Ba4Mo6O19 (space group I23) was studied in PBEsol, quasi-harmonic to first order, at constant pressure, with the electrons' part, if any, where its heat capacity at constant pressure at 300 K by PBEsol equals 568 J/(mol K).
Zn5Be4Fe3Si6O24 (space group P1) was studied in PBEsol, quasi-harmonic to first order, at constant pressure, with the electrons' part, if any, where its heat capacity at constant pressure at 300 K by PBEsol equals 714 J/(mol K).
Within PBEsol, quasi-harmonic to first order, at constant pressure, with the electrons' part, if any, LaCuO2 (space group P63/mmc) is found to have a heat capacity at constant pressure at 300 K by PBEsol of 84.4 J/(mol K).
Within PBEsol, quasi-harmonic to first order, at constant pressure, with the electrons' part, if any, Th3P4-type Nd3Te4 is found to have a heat capacity at constant pressure at 300 K by PBEsol of 180.6 J/(mol K).
La2NiTiO6 (space group P21/c) was studied in PBEsol, quasi-harmonic to first order, at constant pressure, with the electrons' part, if any, where its heat capacity at constant pressure at 300 K by PBEsol equals 206 J/(mol K).
TlRaO3 (space group Pm-3m) was studied in PBEsol, quasi-harmonic to first order, at constant pressure, with the electrons' part, if any, where its heat capacity at constant pressure at 300 K by PBEsol equals 123.5 J/(mol K).
Tm2CoIn8 (space group P4/mmm) was studied in PBEsol, quasi-harmonic to first order, at constant pressure, with the electrons' part, if any, where its heat capacity at constant pressure at 300 K by PBEsol equals 277 J/(mol K).
Within PBEsol, quasi-harmonic to first order, at constant pressure, with the electrons' part, if any, calcium orthoborate (Ca3(BO3)2) (space group R-3c) is found to have a heat capacity at constant pressure at 300 K by PBEsol of 194 J/(mol K). As measured, it has a heat capacity of 185 J/(mol K) (300 K).
zinc chromite (ZnCr2O4) (space group Fd-3m) was studied in PBEsol, quasi-harmonic to first order, at constant pressure, with the electrons' part, if any, where its heat capacity at constant pressure at 300 K by PBEsol equals 130.2 J/(mol K). In experiments on it, the heat capacity is 128.6 J/(mol K) (powder, 298.15 K, DSC).
Within PBEsol, quasi-harmonic to first order, at constant pressure, with the electrons' part, if any, ZrFe4Al (space group F-43m) is found to have a heat capacity at constant pressure at 300 K by PBEsol of 139.8 J/(mol K).